Calculated properties

Ni(OH)F (Pmn21)
functional: PBE+U
maximum local magnetic moment: 1.72 μB
magnetisation μ_0M: 0.00 T
lowest energy among non-FM spin configurations, referenced to FM: -15 meV per magnetic atom

PbGd2TiO6 (Cmc21)
functional: r2SCAN
maximum local magnetic moment: 6.84 μB
magnetisation μ_0M: 0.00 T
lowest energy among non-FM spin configurations, referenced to FM: -2 meV per magnetic atom

Mn3Fe2F12 (P2)
functional: r²SCAN+U
maximum local magnetic moment: 4.22 μB
magnetisation μ_0M: 0.27 T
lowest energy among non-FM spin configurations, referenced to FM: -95 meV per magnetic atom

murdochite-type Ni6MnO8
functional: r²SCAN+U
maximum local magnetic moment: 2.66 μB
magnetisation μ_0M: 0.24 T
lowest energy among non-FM spin configurations, referenced to FM: -93.3 meV per magnetic atom

CuZnFe4O8 (Cm)
functional: r²SCAN+U
maximum local magnetic moment: 3.96 μB
magnetisation μ_0M: 0.86 T
lowest energy among non-FM spin configurations, referenced to FM: -116 meV per magnetic atom
experiment: Cu0.5Zn0.5Fe2O4 (alloy, Fd-3m): saturation moment per atom = 0.671 μB

KNi2BeAs (I4/mmm)
functional: r²SCAN+rVV10
maximum local magnetic moment: 0.24 μB
magnetisation μ_0M: 0.08 T
abs((N_↑ − N_↓)/(N_↑ + N_↓)) at E_F: 23 %

HgFeO2 (P21/c)
functional: r²SCAN+U
maximum local magnetic moment: 3.94 μB
magnetisation μ_0M: 0.00 T
lowest energy among non-FM spin configurations, referenced to FM: -115 meV per magnetic atom

Mn2VCl6 (P-31m)
functional: r²SCAN+U+rVV10
maximum local magnetic moment: 4.48 μB
magnetisation μ_0M: 0.42 T
lowest energy among non-FM spin configurations, referenced to FM: -15 meV per magnetic atom

Fe3Co3Si2 (P-4m2)
functional: r²SCAN+rVV10
maximum local magnetic moment: 2.92 μB
magnetisation μ_0M: 1.49 T
abs((N_↑ − N_↓)/(N_↑ + N_↓)) at E_F: 89 %
lowest energy among non-FM spin configurations, referenced to FM: 242 meV per magnetic atom
experiment: Fe1.5Co1.5Si (alloy, Fm-3m): saturation moment per atom = 1.405 μB (1.8 K, SQUID magnetometry)

InCr3Se2S4 (Imm2)
functional: r2SCAN
remark: the magnetic order is undecided
maximum local magnetic moment: 2.90 μB
magnetisation μ_0M: 0.51 T
lowest energy among non-FM spin configurations, referenced to FM: 0.0 meV per magnetic atom

Na3Li5Fe4O12 (C2)
functional: r²SCAN+U
remark: the magnetic order is undecided
maximum local magnetic moment: 3.95 μB
magnetisation μ_0M: 0.21 T
lowest energy among non-FM spin configurations, referenced to FM: -5 meV per magnetic atom

Mn2FeO6 (Pc)
functional: r²SCAN+U
maximum local magnetic moment: 3.35 μB
magnetisation μ_0M: 0.55 T
lowest energy among non-FM spin configurations, referenced to FM: -8.1 meV per magnetic atom

NiPt(CN)6 (Fm-3m)
functional: r2SCAN
maximum local magnetic moment: 1.69 μB
magnetisation μ_0M: 0.00 T
lowest energy among non-FM spin configurations, referenced to FM: -2 meV per magnetic atom

HgGa2CrCl8 (P-1)
functional: r²SCAN+U
maximum local magnetic moment: 3.35 μB
magnetisation μ_0M: 0.00 T
lowest energy among non-FM spin configurations, referenced to FM: -55 meV per magnetic atom

Hf5Ni2Bi (I4/mcm)
functional: r2SCAN
maximum local magnetic moment: 0.24 μB
magnetisation μ_0M: 0.08 T
abs((N_↑ − N_↓)/(N_↑ + N_↓)) at E_F: 21 %
lowest energy among non-FM spin configurations, referenced to FM: 13 meV per magnetic atom

Na2MnCl6 (R3)
functional: r²SCAN+U
maximum local magnetic moment: 3.19 μB
magnetisation μ_0M: 0.16 T
lowest energy among non-FM spin configurations, referenced to FM: 1.1 meV per magnetic atom